First-principles data

* Ir₂NaO₆ (P3̄1m, #162): DFT-PBEsol maximum on-site magnetic moment 0.15 μ_B, net magnetization 0.00 T, magnitude of the spin polarisation P at the Fermi energy 0.0 %, energy gain of the FM state over the most stable alternative spin configuration -5 meV per magnetic atom
* LuO₆SbSr₂ (C2/m, #12): DFT-r2SCAN magnetic moment per atom 0.0 Bohr magnetons per atom
* CNNb₂ (P3m1, #156): DFT-r2SCAN ρ_0λ within the basal plane 13.08 10⁻¹⁶ Ω m², c-axis resistivity–mean free path product 6.245 10⁻¹⁶ Ω m²
* CHfNTi (P3m1, #156): DFT-PBEsol frequency of the lowest Γ-point optical mode (negative values denote imaginary frequencies) 119.6 cm⁻¹
* hexagonal GaTe (P63/mmc), sheet, 3 layers: PBE+D3(BJ) energy of cleavage 0.3 J m⁻²
* AlGe₂HO₆ (Pnma, #62): DFT-r2SCAN ΔE_f -2.1 eV atom⁻¹
* NaCl-type barium selenide, -1% uniaxial strain parallel to [111]: LDA+SOC V/N 34 Å³/atom; vs lab value: unstrained BaSe (Fm-3m): volume = 35.94 Å³/atom (diffraction)
* lanthanum monohydride (P6₃/mmc, #194): DFT (LDA) V/N 17 Å³/atom
* BaHgSn (P6₃/mmc, #194): r²SCAN with spin-orbit coupling r2SCAN+SOC band gap 0.00 eV, r2SCAN topological gap 0.00 eV
* Al₂As₂K₂O₇ (R3̄m, #166): DFT-r2SCAN magnetic moment per atom 0.0 Bohr magnetons per atom
* Al₄MgPt₂ (R3̄m, #166): DFT-r2SCAN V/N 16 Å³/atom
* CaHgLa₄Se₈ (I4̄, #82): DFT-HSE06 computed bandgap 1.2 eV